DFT results

According to DFT (PBEsol), InGe2 (space group C2/m) has a lowest zone-centre optic mode frequency (negative when imaginary) of 51.90 cm⁻¹.
According to DFT (r2SCAN), YNiAl (space group Pnma) has an Y 4d projected DOS at the Fermi level (states/eV per Y atom) of 0.55, a Ni 3d projected DOS at the Fermi level (states/eV per Ni atom) of 0.30 and an Al 3p projected DOS at the Fermi level (states/eV per Al atom) of 0.42.
According to rVV10, SiTe2 (space group C2/c) (remark: doubtful: it relaxed to a cell whose proportions differ from the given one's by over 8%) has a maximum zone-centre phonon frequency ω_max of the modelled cell of 380.0 cm⁻¹.
According to PBE+D3, Gd3Ga5O12 (gadolinium gallium garnet) (space group No. 230) has a lattice parameter along the a axis of 12.427 Å. Measurements on it find a = 12.383 Å (cubic, single crystal).
According to DFT (r2SCAN), Ba4PBiO (space group I4mm) has a lowest zone-centre optic mode frequency (negative when imaginary) of 30.89 cm⁻¹.
At the BLYP level, KRb3S2 (space group No. 115) shows a second-order elastic constant C44 of 5.58 GPa, a Poisson's ratio (Voigt–Reuss–Hill average) of 0.288, an isotropic aggregate VP of 3.151 km/s, a polycrystalline transverse sound velocity of 1.719 km/s and a Debye temperature from elastic constants of 165.8 K.
According to DFT (r2SCAN), Sc2Si2O7 (scandium disilicate) (space group No. 14) has a net magnetic moment μ of 0.0 μB/atom.
According to DFT (r2SCAN), F4HNa5 (space group No. 166) has a heat of formation of -2.4 eV atom⁻¹.
At the hybrid DFT (HSE06) level, tetragonal barium molybdate (on the r2SCAN structure) shows a theoretical band gap of 5.6 eV. Measurements on it find an optical gap of 4.5 eV (scheelite, powder, ball-milled 5 h at 500 rpm, crystallite size 24 nm, UV-Vis absorption).
At the hybrid DFT (HSE06) level, Br7In3Pa (space group No. 8) shows a theoretical smallest direct band-gap energy Eg,dir of 2.88 eV.
According to hybrid DFT (HSE06), Cl6LiNbTl (space group No. 163) has a largest magnitude of the magnetisation integrated over one Nb-centred atomic sphere of 0.65 Bohr magnetons.
At the r2SCAN+U level, NbMo2O6 (space group P42nm) shows an average Bader volume of Nb of 9.0 Å3, an average Bader volume of Mo of 11.4 Å3 and an average Bader volume of O of 12.4 Å3.
According to DFT (r2SCAN), Nb3V2Mo3 (space group Immm) has a bare conduction-electron plasma energy Ep of 6.18 eV, a smallest principal value of unscreened ħω_p of 4.61 eV, a lowest-energy plasmon of 11.07 eV, a localised surface plasmon Q factor (−ε1/ε2) for 633 nm light of 0.21, a solar absorptance of an opaque sample of 33 % and a visible light transmittance of a 10 nm film of 16 %.
At the RPBE level, CaN2Zn2 (space group No. 164) shows an average volume per atom of 13 Å3/atom.
According to DFT (PBEsol), AsCdPbSb (space group No. 24) has a theoretical band gap of 0.0 eV.
According to DFT (r2SCAN), AlFe2Mn (space group No. 71) has a Fe 3d projected DOS at the Fermi level (states/eV per Fe atom) of 0.66, a Mn 3d projected DOS at the Fermi level (states/eV per Mn atom) of 0.48 and an Al 3p projected DOS at the Fermi level (states/eV per Al atom) of 0.30.
According to hybrid DFT (HSE06), Ag3Cl8Ni (space group No. 12) has a theoretical band gap of 0.8 eV.
According to DFT (r2SCAN), triclinic silver dimolybdate has an occupation n_4d per Ag atom of 9.8, a normalized first moment of the occupied Ag 4d projected density of states about the VBM of -1.55 eV, an occupation n_4d per Mo atom of 3.4, a normalized first moment of the occupied Mo 4d projected density of states about the VBM of -4.98 eV, an occupation n_2p per O atom of 4.8 and a normalized first moment of the occupied O 2p projected density of states about the VBM of -3.51 eV.
According to r2SCAN+rVV10 shifted to the HSE06 gap, K3SbTe6Tm2 (space group No. 12) has a long-wavelength refractive index of 2.78, a high-frequency dielectric constant of 7.73, a n(589 nm) of 3.27, a birefringence in the long-wavelength limit of 0.278, a birefringence at 589 nm of 0.552 and a direct-transition absorption onset at α = 1 × 10⁴ cm⁻¹ of 2.62 eV.
According to r2SCAN+rVV10, Fm-3m NaF(100) on F-43m CdTe(110), fit 2 has a work of separation W_sep of 0.157 J m-2, a shortest nearest-neighbour distance across the interface of 2.37 Å and an interfacial dipole of -1.39 eV.
At the r2SCAN+U+rVV10 level, F7OV2 (space group No. 8) shows a volume magnetization μ0M of 0.083 T.
At the DFT (LDA) level, SeTaTe3Zr (space group No. 156) shows an electronic density of states near the Fermi level (within about 0.4 eV) of 0.464 states/eV per atom.
According to r2SCAN+rVV10, Pnma CaTiO3(100)/Ia-3 Lu2O3(110) has a work of separation W_sep of 1.44 J m-2, a shortest nearest-neighbour distance across the interface of 2.20 Å and an interfacial dipole of 0.12 eV.
According to r2SCAN+rVV10, C26H10F8 (space group P-1) has an average volume per atom of 10 Å3/atom. As measured, C26H10F8 (P-1) has a volume of 10.84 Å³/atom (120 K, diffraction).
According to DFT (r2SCAN), Ga2NiZr6 (space group No. 189) (remark: the magnetic order is undecided) has a largest atom-resolved magnetic moment of 0.05 Bohr magnetons, a volume magnetization μ0M of 0.05 T, a magnitude of the spin polarization at the Fermi level of 19 % and an energy gain of the FM state over the most stable alternative spin configuration of 0.0 meV per magnetic atom.
At the hybrid DFT (HSE06) level, Mg3Se4Sn (space group No. 121) shows a theoretical smallest direct band-gap energy Eg,dir of 2.34 eV, a theoretical Eg^SOC of 1.55 eV and a theoretical smallest same-k valence-to-conduction gap with SOC of 2.28 eV.
According to r2SCAN+rVV10, Cl8In2KNa (space group No. 82) has an occupation n_3p per K atom of 6.0, a normalized first moment of the occupied K 3p projected density of states about the VBM of -10.78 eV, an occupation n_5s per In atom of 0.8, a normalized first moment of the occupied In 5s projected density of states about the VBM of -5.91 eV, an occupation n_5p per In atom of 1.3 and an occupation n_3p per Cl atom of 5.5.
At the hybrid DFT (HSE06) level, CaFeF5 (space group P21/c) shows a largest magnitude of the magnetisation integrated over one Fe-centred atomic sphere of 4.07 Bohr magnetons and a largest magnitude of the magnetisation integrated over one F-centred atomic sphere of 0.12 Bohr magnetons.
According to r2SCAN+U fit to orders, Monte Carlo, NbO8V3 (space group No. 5) has a Curie point from a fit to magnetic orderings of 146 K.
According to hybrid DFT (HSE06), B7CsF11N7SiSn3 (space group No. 1) has a theoretical smallest direct band-gap energy Eg,dir of 5.24 eV, a theoretical Eg^SOC of 5.22 eV, a theoretical density of 3.05 g/cm^3 and an E_compound − E_competing phases of 28 meV per atom.
At the DFT (r2SCAN) level, LuSi (lutetium monosilicide) (space group No. 63) shows a bare conduction-electron plasma energy Ep of 4.25 eV, a smallest principal value of unscreened ħω_p of 2.46 eV, a lowest-energy plasmon of 16.05 eV, a solar absorptance of an opaque sample of 51 %, a visible light transmittance of a 10 nm film of 30 % and a bandwidth of hyperbolic dispersion of 0.52 eV.
At the r2SCAN + spin-orbit coupling level, CrGaSe8V3 (space group No. 160) shows a V orbital moment for magnetization along the c axis of -0.015 Bohr magnetons and an orbital contribution to the V magnetic moment with spins oriented along the a axis of -0.028 Bohr magnetons.